At the HSE06 level, Pb9TiO11 in P4 shows a calculated Eg (with SOC) of 2.31 eV.
According to r2SCAN+D3, OsBr3 in P63/mcm (remark: the magnetic order is undecided) has a maximum magnetic moment on an individual atom of 0.11 μ_B, a net magnetization of 0.02 T, a modulus of the electron spin polarization P(EF) of 35 % and a FM stabilisation energy against the most favourable competing order of 2 meV per magnetic atom.
At the r2SCAN+rVV10 level, C14H14B2N2O12Pt in P-1 shows an electron occupation of the 2p subshell per nitrogen atom of 2.8, a N 2p-band center vs. VBM (occupied states) of -7.07 eV, an electron occupation of the 1s subshell per hydrogen atom of 0.5, a H 1s-band center vs. VBM (occupied states) of -7.25 eV, an electron occupation of the 5d subshell per platinum atom of 8.4 and a Pt 5d-band center vs. VBM (occupied states) of -1.79 eV.
At the r2SCAN+rVV10 with HSE06 band edges level, SiS2(100) (Ibam) covered by Ti2AlN(0001) (P63/mmc) (remark: this method failed a lab check: a barrier's change between two metals on one substrate) shows a Schottky barrier Φn of 2.11 eV and a Schottky barrier Φp of 1.77 eV.
According to r²SCAN, Li4SrN2 in I41/amd (at 600 K) has an a-axis lattice thermal conductivity of 5.2 W/mK, a κL along b of 5.2 W/mK and a lattice thermal conductivity along the c axis of 1.8 W/mK.
At the PBEsol+DMFT at 600 K with a fixed double counting level, Ni2CrSe3 in Pmmn (double counting: fixed, kelvin: 600) shows a minimum of the magnetic-ion character at the VBM and at the CBM (DMFT, 0 if gapless or if the gap is set by a wide band) of 0.00 %.
At the r2SCAN+rVV10 level, the 119Sn Mössbauer spectrum of BaSnCl6 in Cc shows a Sn Mössbauer shift δ (w.r.t. CaSnO3 or SnO2) of 0.67 mm/s, a tin quadrupole splitting Δ of -0.26 mm/s, a main component Vzz of the EFG tensor at Sn of 3.08 ×10²¹ V/m² and a (Vxx − Vyy)/Vzz at the Sn site of 0.39.
At the r2SCAN with HSE06 band edges level, an Al substitutional on Si in MgGa2SiAs4 in I-42m (at the defect's most favorable μ limit) shows an energy of defect formation with the Fermi level at the gap centre of 0.39 eV.
According to r²SCAN, silver indium disulfide (AgInS2) in Amm2 has a ΔE relative to the Pmn21 configuration of 17.90 meV per atom.
At the r²SCAN level, Tb2Mg in I4/mmm (remark: 4f moments left out) shows a logarithmic volume derivative of the magnetic moment of 1.98 and a bulk modulus (K) of 36.2 GPa.
At the r²SCAN level, AgCd8Zn3Te12 in P1 shows a bulk modulus K of 42 GPa.
At the r²SCAN level, Au8Zn2Al in C2/m shows a real dielectric function ε1(633 nm) of -15 and an imaginary part of the dielectric function at 633 nm of 13.
At the HSE06 level, a random alloy of Sc0.25Cr0.75N in Fm-3m shows a calculated band-gap energy of 1.53 eV.
According to r2SCAN+rVV10, monolayer GaSe on 1T-TaSe2 has a work of adhesion W_adh for rigid separation of 0.243 J m-2, a monolayer–substrate separation of 3.473 Å and a contact work function of 4.849 eV.
At the r²SCAN level, Nb2VMn6 in Cm (remark: the magnetic order is undecided) shows a maximum magnetic moment on an individual atom of 3.03 μ_B, a net magnetization of 0.00 T and a modulus of the electron spin polarization P(EF) of 0.00 %.
At the r2SCAN+rVV10 level, FrK5I6 in C2/m shows a mean net atomic charge of Fr from Bader analysis of 0.80 e, a mean net atomic charge of K from Bader analysis of 0.83 e and a mean net atomic charge of I from Bader analysis of -0.83 e.
At the r2SCAN+D3(BJ)-ATM level, the (100) surface of Sr2ScO3F in P4/nmm (4.0 Å film) shows a valence band maximum below the vacuum level of 4.88 eV.
At the r2SCAN+U level, the (101) surface plane of melilite Sr2CoGe2O7 (top layer O (out of GeO), then Sr, O, O, Ge (out of GeO) and O) shows a sphere-integrated magnetisation of the outermost cobalt atoms of 2.42 μ_B.
At the LDA level, Mg2NiS4 in Imma shows a volume per atom of 18.2 Å3/atom.
At the r2SCAN+U+rVV10 level, Ni5(TeO3)4Cl2 in C2/c shows a main component Vzz of the EFG tensor at Cl of -6.38 ×10²¹ V/m², a (Vxx − Vyy)/Vzz at the Cl site of 0.84, a magnitude of the Cl quadrupole coupling constant of 12.6 MHz and a highest Cl NQR frequency of 7.00 MHz.
At the PET-OMat-S (machine-learned potential) level, Cs2TlCl5 in I4mm shows a volume per atom of 39.7 Å3/atom. Measurements on Cs2TlCl5 (Pnma) find a volume of 32.49 Å³/atom (diffraction).
According to MGGAC, Ta2Cr2AlC3 in P63/mmc (+0.5% (0001) biaxial strain) has a net spin moment of 0.39 μB per atom.
According to HSE06 with spin-orbit coupling, stannous sulfide (SnS) in Ama2 has a conduction-band-edge spin splitting calculated with HSE06 of 0.000 meV, a HSE06+SOC band gap of 0.34 eV, a valence-band-edge spin splitting calculated with HSE06 of 1 meV, a coefficient of the k-linear term in the conduction-band-edge spin splitting calculated with HSE06 of 0.04 eV Å, a HSE06 lowest direct band gap minus fundamental band gap, both including spin–orbit coupling of 0.77 eV and a valence-band-edge valley splitting calculated with HSE06 of 1 meV. In the lab, SnS (orthorhombic (GeS-type, Pnma)) shows a band gap of 1.16 eV (single crystal, 20 K, x-polarised optical absorption).
According to r²SCAN, CaAu10In in Pmmm has a formation energy of -0.22 eV atom⁻¹.
At the DD-RSH-CAM level, a C substitutional on O in divanadium pentoxide (V2O5) in Cc (on the 4a site, fractional coordinates 0.39, 0.24, 0.61) shows a (4+/3+) thermodynamic transition level below the conduction band edge of 2.94 eV.
According to r²SCAN, the AlN(10-10)–Cr interface has an energy per unit interface area of 3.50 J m-2.
At the PBEsol level, Ruddlesden-Popper Ba2ZrO4 in I4/mmm (at 6 GPa) shows a lowest zone-centre optic mode frequency (negative when imaginary) of 91.85 1/cm, a mean high-frequency relative permittivity of 4.609, an isotropically averaged refractive index n(λ → ∞) of 2.147 and a birefringence Δn (ne − no) of 0.045.
According to HSE06, ordered Hg0.2Mg0.8Se0.4Te0.6 in R3m (uniaxial [11-20] strain of -1.6%) has a calculated band-gap energy of 1.48 eV.
According to r²SCAN, Sc3NiIn5 in P-62m has an absorptive part ε2 of the interband dielectric function averaged from 800 to 2500 nm of 32.
At the r²SCAN level, LaNiIrSn2 in P4/nmm (remark: metallic, and in good metals electrons carry most of the heat) shows a bulk-to-shear modulus ratio of 2.18, a longitudinal wave velocity of 4.35 km/s, a shear wave velocity of 2.32 km/s, a vm of 2.59 km/s, a θD of 281 K and an amorphous limit of the lattice thermal conductivity of 0.66 W/mK.
According to r2SCAN+rVV10, Ga4BiAs3 in Amm2 (temperature: 600 K) (remark: metallic, and in good metals electrons carry most of the heat; the lattice part leaves out scattering by electrons, so may be too high) has an a-axis lattice thermal conductivity of 7.2 W/mK, a κL along b of 5.5 W/mK and a lattice thermal conductivity along the c axis of 5.5 W/mK.
At the r2SCAN+U level, nickel orthogermanate (Ni2GeO4) in Pnma shows a volume per atom of 10.7 Å3/atom.